Simulation summary

rock-salt HfC [Fm-3m, #225], -1% biaxial strain in the (001) plane by DFT-r2SCAN -> volume 12.3 Å³/atom
Cd5Ti3B4 [P-6m2, #187] by DFT-r2SCAN -> formation energy -0.57 eV/atom
cubic BaF2 [Fm-3m, #225] by DFT-r2SCAN -> density 4.90 g/cm³, energy above competing phases -848 meV/atom, cohesive energy 5.45 eV/atom; vs experimental value: density = 4.893 g/cm³ (cubic, 298 K), cohesive energy = 1533 kJ/mol (atomization energy of the solid)
InSb, at 8 GPa by DFT-PBE -> volume 31.1 Å³/atom; vs experimental value: InSb (F-43m) at ambient pressure: volume = 33.98 Å³/atom (diffraction)
Y2SrSe4 [P2/m, #10] by HSEsol -> net magnetic moment 0.00 μB/atom
Ta2InNaS4 [R-3m, #166] by r2SCAN+rVV10 -> density 6.81 g/cm³, energy above competing phases 14 meV/atom, cohesive energy 5.30 eV/atom, states at Fermi level 0.22 per eV per atom
IrSbTe [P213] by r2SCAN+rVV10 -> volume 22.1 Å³/atom
Cd2MgS3 [Imm2, #44] by HSE06 with spin-orbit coupling -> excess of the least direct gap over the band gap by HSE06 with spin-orbit coupling 0.00 eV, narrowing of HSE06's band gap by spin-orbit coupling 0.01 eV
fluorite-type CoSi2 [Fm-3m, #225] by DFT-r2SCAN -> density of states within about 0.2 eV of the Fermi level 0.322 states/eV per atom, mean Fermi velocity 7.851 10⁵ m/s, Drude plasma energy (mean over directions) 6.546 eV, resistivity times mean free path, ρλ (mean over directions) 9.335 10⁻¹⁶ Ω m²; vs experimental value: plasma energy = 5.8 eV (optical)
Al2GaP3 [I-4m2, #119] by PW91 -> computed band gap 1.65 eV
Os [P63/mmc], +1.6% biaxial strain in the (0001) plane, other dimensions held by optB86b-vdW -> computed band gap 0.00 eV; vs experimental value: unstrained Os (P63/mmc): band gap = 0 eV (a metal, no gap)
chalcopyrite CuGaTe2 [I-42d] by DFT-HSE06 -> computed band gap 1.39 eV; vs experimental value: band gap = 1.2 eV
Zn5Cd2S6Se [R3m, #160] by DFT-PBE -> hole mass (harmonic mean over directions) 0.429 m_e
C15 Ni2La by PBEsol, at 300 K with vibrations -> volume at 300 K with vibrations by PBEsol 15.99 Å³ per atom; vs experimental value: volume = 16.80 Å³/atom (diffraction)
ZnPt2Ni [I4/mmm, #139], double counting: fixed, kelvin: 600 by PBEsol+DMFT at 600 K with a fixed double counting -> magnetic ions' share of the states at the poorer edge of the gap by DMFT, taken as 0 if there is no gap or a wide band sets it 0.0 %
InGaS3 [C2/m] by DFT (LDA) (remark: doubtful: it includes the strain energy of another functional's geometry) -> formation energy -0.73 eV/atom